Computed values

[DFT (r2SCAN)] Ni3Zn2In in P4/mmm: average volume per atom = 12.8 Å3/atom
[DFT (r2SCAN)] trigonal SrMgZnF6 in P312, trigonal, ε_biax = -0.5% in the (0001) plane: average volume per atom = 13.8 Å3/atom
[DFT (r2SCAN)] monoclinic CuZn3InS5 in Cm, monoclinic: average volume per atom = 20.2 Å3/atom
[DFT (r2SCAN)] monoclinic NaRuO2F2 in P2_1/c, monoclinic: average volume per atom = 12.3 Å3/atom
[DFT (r2SCAN)] orthorhombic Zr2Zn3Al3 in Pmmm, orthorhombic, ε_biax = +0.75% in the (100) plane: average volume per atom = 16.8 Å3/atom
[PET-OMat-S (machine-learned potential)] tetragonal SrAg2S2 in I4_1/amd, tetragonal, uniaxial [110] strain of -1%: average volume per atom = 24.4 Å3/atom
[r²SCAN+rVV10] monoclinic GeS (germanium(II) sulfide) in P2_1/c, monoclinic: average volume per atom = 21.6 Å3/atom; vs lab value: GeS (Pnma): volume 20.48 Å³/atom (diffraction)
[DFT (PBEsol)] tetragonal BaZnIn6 in P4/mmm, tetragonal: average volume per atom = 26.9 Å3/atom
[DFT (r2SCAN)] orthorhombic ThRe2SiC in Pnma, orthorhombic, without spin polarization: average volume per atom = 16.3 Å3/atom
[vdW-DF2] trigonal SnSb4Te7 in P-3m1, trigonal: average volume per atom = 37.8 Å3/atom
[GFN1-xTB (tight binding)] B2PAs in P-4m2, -0.75% biaxial strain in the (100) plane: average volume per atom = 12.4 Å3/atom
[DFT (r2SCAN)] orthorhombic RhPO4 (rhodium orthophosphate) in Imma, orthorhombic: average volume per atom = 12.2 Å3/atom
[r²SCAN+U] monoclinic La5Cr5O14 in C2, monoclinic: average volume per atom = 12.2 Å3/atom
[SOGGA] trigonal Mg3Pd4Ga2 in P-3m1, trigonal, ε_biax = -1.2% in the (0001) plane: average volume per atom = 14.9 Å3/atom
[DFT (r2SCAN)] monoclinic TaV2N3 in C2/m, monoclinic: average volume per atom = 9.8 Å3/atom
[r²SCAN+rVV10] RhMnNi2Se8 in C2/m (remark: not the ground state): average volume per atom = 19.2 Å3/atom